Computed values

## K4Si23 (space group Pm-3n)
DFT (r2SCAN) results
longitudinal acoustic velocity (vL): 8.10 km s⁻¹
transverse elastic wave velocity: 4.95 km s⁻¹
T_Debye: 597 K
experiment: Debye temperature 577 K (type-I clathrate)

## CdSb2 (space group Pna21)
r2SCAN+rVV10 results
calculated E_gap: 0.92 eV

## AuAl (space group Pnma)
DFT (PBEsol) results
lowest optical-branch frequency at the BZ center (negative for an imaginary mode): 52.08 cm-1

## Cmcm VB(010) on Pm-3m ScAl3(100)
r2SCAN+rVV10 results
separation work: 5.32 J/m^2
shortest film–substrate distance: 2.43 Å
contact potential difference: -0.05 eV

## AcMg4Ga2 (space group Cmmm), N_i
DFT (r2SCAN) results
binding energy of a single interstitial N atom: 1.39 eV
effective volume of one added nitrogen atom: -0.7 Å³
total magnetic moment of the cell with one extra N atom relative to the pristine cell: 0.00 μB

## FeAmTeO6 (space group P-31c)
r2SCAN+U results
E above hull: 0.0 meV atom⁻¹
crystal density: 7.35 g/cm^3
ΔHf (incl. SOC): -2.018 eV/atom

## Ti5Si3(0001)/cubic C(111) Schottky contact
r2SCAN+rVV10 with HSE06 band edges results
remark: this method failed a lab check: a barrier's change between two metals on one substrate
Schottky barrier Φn: 3.98 eV
Schottky barrier Φp: 1.32 eV

## Ag2Zr(BO3)2 (space group C2/m)
DFT (r2SCAN) results
electric field gradient Vzz at B: 2.70 ×10²¹ V/m²
electric field gradient asymmetry η at the boron nucleus: 0.08
abs(CQ) for B: 2.65 MHz
max. NQR freq. (B): 1.33 MHz

## Ni3Sn4 on β-Ga2O3(001)
r2SCAN with HSE06 band edges results
remark: this method failed its lab check
Schottky barrier Φn: 1.28 eV
Schottky barrier Φp: 2.90 eV

## CdIn4P4S (space group R3m), (01-120) surface plane, CdIn4P4S termination above CdIn4P4S, from the bulk band edges
r2SCAN+rVV10 results
surface ionization potential: 5.33 eV

## CsNiS (space group C2/m)
r2SCAN+rVV10 results
distance between the nearest nickel and sulfur atoms: 2.14 Å
distance between the nearest cesium and nickel atoms: 3.33 Å

## LaCoGa3 (space group I4mm)
DFT-LDA results
cell volume per atom: 17.9 Å³/atom

## SrRh4Si3 (space group P4/mmm)
DFT (r2SCAN) results
elastic stiffness constant C11: 224 GPa
elastic stiffness constant C12: 110 GPa
elastic stiffness constant C13: 55.3 GPa
elastic stiffness constant C33: 115 GPa
elastic stiffness constant C44: 56.8 GPa
elastic stiffness constant C66: 125 GPa

## FeNi2B (space group Pnma)
DFT (r2SCAN) results
net spin moment: 0.79 μB/atom

## NICl (space group P21/c)
r2SCAN+rVV10 results
mean atoms-in-molecules (AIM) charge on N: -0.01 e
mean atoms-in-molecules (AIM) charge on I: 0.38 e
mean atoms-in-molecules (AIM) charge on Cl: -0.37 e

## RhBi2 (space group P-1)
HSE06 + spin-orbit coupling results
intrinsic conductivity per unit relaxation time (σ/τ) at T = 300 K: 43 ×10¹⁸ per Ω m s
intrinsic conductivity per unit relaxation time (σ/τ) at T = 600 K: 47 ×10¹⁸ per Ω m s
intrinsic conductivity per unit relaxation time (σ/τ) at T = 900 K: 52 ×10¹⁸ per Ω m s

## NiAs-type aluminum arsenide
DFT (r2SCAN) results
calculated E_gap: 0.00 eV
experiment: AlAs (F-43m): band gap 2.16 eV (298 K)

## WMoSe3S (space group P-6m2)
r2SCAN + spin-orbit coupling results
remark: The undoped crystal's own electrons and holes change the coefficient by 10 μV/K or more up to 10¹⁸ per cm³ at 600 K and up to 10¹⁹ at 900 K, and the second set's often at heavier doping and lower temperature too. Those values, of which some even have their sign reversed, hang on the gap, and on giving electrons and holes the same relaxation time. r2SCAN usually makes a gap too narrow. HSE06 gives these bands a gap of 0.79 eV
conductivity-to-relaxation-time ratio (undoped, a direction, 300 K): 3.8e-05 ×10¹⁸ per Ω m s
conductivity-to-relaxation-time ratio (undoped, a direction, 600 K): 0.025 ×10¹⁸ per Ω m s
conductivity-to-relaxation-time ratio (undoped, a direction, 900 K): 0.27 ×10¹⁸ per Ω m s

## triclinic copper(II) tungstate
DFT (PBEsol) results
bulk modulus: 104 GPa
experiment: bulk modulus 139 GPa (triclinic cuproscheelite, high-pressure powder x-ray diffraction)

## silicon ditelluride, Al_Si in a sheet, site fraction 1/8
BLYP results
work function Φ: 4.89 eV

## In2SnPb (space group I-4m2), +1% uniaxial strain along [010]
DFT (r2SCAN) results
remark: without LO-TO splitting
highest optical phonon frequency at Γ: 97 cm-1

## LiMnI3 (space group R-3), (01-15) surface, slab: large
the study of adsorption in HSE06 (starting from r2SCAN's structures) results
adsorption energy E_ads of CO calculated with the HSE06 hybrid functional: -0.29 eV

## VSe (space group P63/mmc), at 600 K
DFT (r2SCAN) results
cutoff frequency for 50% of the phonon heat transport: 107 cm-1
cutoff frequency for 90% of the phonon heat transport: 172 cm-1

## Sr4SnS5 (space group I4/mmm)
DFT (PBEsol) results
remark: doubtful
average ε∞: 8.183
static refractive index n(0) averaged over directions: 2.861

## BaBi2O4 (space group C2/m)
r2SCAN+rVV10 results
calculated E_gap: 3.05 eV

## HfTaSe4 (space group C2/m)
r2SCAN+rVV10 results
5d-projected local density of states at the Fermi level per eV per hafnium atom: 0.40
5d-projected local density of states at the Fermi level per eV per tantalum atom: 1.03
4p-projected local density of states at the Fermi level per eV per selenium atom: 0.12

## TlHgRuCl6 (space group C2)
r2SCAN+rVV10 results
net spin moment: 0.11 μB/atom

## AcInO3 (space group Pnma)
DFT (r2SCAN) results
electron effective mass along [100]: 0.33 m₀
electron effective mass along b: 0.38 m₀
electron effective mass along the c axis: 0.39 m₀

## D019 MoRh3, (10-11) surface plane, 2 Rh termination above MoRh
DFT (r2SCAN) results
E_surf: 2.90 J/m^2

## WMo2Se6 (space group P3m1)
r2SCAN+rVV10 results
electric field gradient Vzz at W: -17.4 ×10²¹ V/m²
electric field gradient asymmetry η at the tungsten nucleus: 0.00

## Ni2HfSb (space group P63/mmc)
DFT (r2SCAN) results
unscreened plasma frequency: 3.4 eV
vF,rms: 0.31 ×10⁶ m/s
logarithmic average phonon frequency ω_log: 14 meV
α²F(ω)/ω-weighted RMS phonon energy: 16 meV
λ⟨(ħω)²⟩: 120 meV²
energy below which phonons contribute 50% of the EPC constant λ: 13 meV

## a-AlScO3/GaN insulator-semiconductor interface
r2SCAN with hybrid band edges results
remark: a learned potential made the glass; this method failed a lab check: barrier for electrons
conduction band offset (AlScO3 relative to GaN): 2.129 eV